DFT results

formula & symmetry & case & experiment & method & remark & result \\
\hline
Cl$_6$CsK$_2$Pu & R3, rhombohedral & - & - & r²SCAN+rVV10 & - & electron density-of-states effective mass 22 m_e; N$_c$ at 300 K 2.6e+21 per cm³; spacing of the two lowest conduction bands in the spin channel of the CBM 0.02 eV; energy offset to the CBM of the other spin channel 1.65 eV; effective hole mass for density of states calculations 22 m_e; N$_V$ (300 K) 2.6e+21 per cm³ \\
AlN$_5$Sc$_3$Y & I4mm, tetragonal & - & - & LDA & - & atomic volume 11.1 Å3/atom \\
Rb3U3VS8 & R-3m & - & - & r²SCAN+rVV10 & - & closest V–S contact distance 2.61 Å; closest U–S contact distance 2.73 Å; closest Rb–S contact distance 3.28 Å \\
AsBaCu & P$\bar{6}$m2, hexagonal & - & - & r²SCAN+rVV10 & - & pressure derivative of the band gap 4.0 meV/GPa; computed bandgap volume deformation potential α$_V$ -0.24 eV; modulus of hydrostatic compression 59.6 GPa \\
Lu2Tl2SSe3 & P3m1 & - & - & PET-OMAD-S (machine-learned potential) & - & lowest optical phonon frequency at Γ (imaginary shown as negative) 29.43 1/cm \\
CuFe$_3$Rh$_4$ & R$\bar{3}$m, rhombohedral & - & - & r2SCAN & - & formation energy from the elements -0.21 eV per atom \\
IrLa$_8$Pt$_3$Te$_4$ & R$\bar{3}$m, rhombohedral & - & - & r²SCAN+rVV10 & - & bulk elastic modulus 65 GPa \\
O$_{12}$P$_3$SbTiZn & R3c, rhombohedral & - & - & r2SCAN & - & r²SCAN energy gap without spin-orbit interaction 1.52 eV \\
CuMnPt$_3$ & Cmcm, orthorhombic & - & - & HSE06 & not the ground state & computed bandgap 0.00 eV \\
Au$_4$Ba$_3$In$_2$Mg$_2$ & P$\bar{3}$m1, trigonal & - & - & r2SCAN & - & hyperbolic window width 0.00 eV; absorptive part ε$_2$ of the interband dielectric function averaged from 800 to 2500 nm 30 \\
double perovskite AlCa$_2$NbO$_6$ & - & - & - & r2SCAN & - & vibrational contribution to the free energy at 50 K 69 meV/atom; vibrational contribution to the free energy at 100 K 69 meV/atom; vibrational contribution to the free energy at 200 K 61 meV/atom; vibrational contribution to the free energy at 298 K 47 meV/atom; vibrational contribution to the free energy at 600 K -32 meV/atom; vibrational contribution to the free energy at 1000 K -192 meV/atom \\
I$_3$Ni$_3$Sb & Pm, monoclinic & - & - & r2SCAN & - & mean distance d$_{avg}$ of the 4 nearest atoms from the Ni site 2.499 Å \\
Li$_{14}$O$_{14}$Rb$_2$Sn$_3$ & Immm, orthorhombic & - & - & r2SCAN & - & O 2p orbital occupancy per atom 5.3; oxygen 2p band centre (filled states only, valence band top at zero) -1.38 eV \\
Br$_4$CrLi & P2/m, monoclinic & freestanding sheet, 3 layers & - & HSE06 & - & hole effective mass (harmonic mean over directions) 0.861 m_e; maximum spin magnetic moment on a single atom 3.040 Bohr magnetons \\
orthorhombic FeSi$_2$ & - & -3% biaxial strain in the (010) plane & unstrained FeSi2 (Cmce): volume = 12.54 Å³/atom (diffraction) & HSE06 & - & atomic volume 11.5 Å3/atom \\
Cu3BiS4 & P-43m & - & - & r²SCAN-L & - & D(E) averaged from about 0.2 eV below to about 0.2 eV above E$_F$ 0.697 states/eV per atom \\
ScTe$_5$Y$_4$ & I4/m, tetragonal & - & - & r²SCAN+rVV10 & - & unscreened intraband plasma energy 4.63 eV; smallest principal Drude plasma energy ħω_p 4.39 eV; lowest plasmon frequency 16.14 eV; −Re(ε)/Im(ε) at a wavelength of 633 nm 0.55; solar absorptance at zero transmittance 45 %; visible transmittance T$_{vis}$ at a film thickness of 10 nm 76 % \\
Hf$_2$S$_4$Se$_2$Sn & P3m1, trigonal & +1.5% biaxial strain in the (0001) plane & - & LDA & - & onset energy of strong light absorption (abs. coeff. 10/μm) 1.707 eV; reflectance at 589 nm 40.56 %; index of refraction at 589 nm 4.037; imaginary refractive index (589 nm) 1.340; index of refraction at 193 nm 1.909; imaginary refractive index (193 nm) 2.446 \\
KV3Te3 & P-1 & - & - & r²SCAN+rVV10 & - & magnetic moment 0.00 μ_B/atom \\
CuGa2AsTe2 & I-4m2, #119 & temperature: 300 & - & HSE06 & - & largest eigenvalue of the κ$_l$ tensor at 300 K (HSE06 + BTE) 13.83 W/m-K; average lattice thermal conductivity without isotope scattering at 300 K from the Boltzmann transport equation using HSE06 12.08 W/m-K; Γ$_{4ph}$/Γ$_{total}$ of heat-carrying modes (300 K, BTE, HSE06) 14.4 %; phonon mean free path at 50% cumulative lattice thermal conductivity at 300 K (BTE, HSE06) 109.4 nm; lattice contribution to the a-axis thermal conductivity at 300 K (HSE06 + BTE) 13.83 W/m-K; κ$_{lat}$ along the b axis at 300 K from the phonon Boltzmann equation in HSE06 13.83 W/m-K \\
ordered CdTe$_{0.5}$Se$_{0.5}$ & I$\bar{4}$2d, tetragonal & In at the Cd position (InCd), in the growth that favours it most & - & r²SCAN+rVV10 with HSE06 band edges & - & defect formation energy at mid-gap -0.21 eV \\
H$_{12}$Mg$_3$Rh$_2$ & P$\bar{3}$, trigonal & - & - & r2SCAN & - & calculated density 3.39 g cm⁻³; energy above the lowest-energy combination of other phases 41 meV/atom; cohesive energy E$_c$ 2.88 eV per atom \\
Ba$_3$O$_9$Sc$_4$ & R$\bar{3}$, rhombohedral & (10$\bar{1}$7) slab & - & r2SCAN & - & surface energy 1.12 J m-2 \\
Ni$_2$SnTe & P$\bar{6}$m2, hexagonal & - & - & r2SCAN & - & reflectivity (450 nm) 48 %; reflectivity (550 nm) 48 %; reflectivity (633 nm) 49 %; reflectivity (650 nm) 49 % \\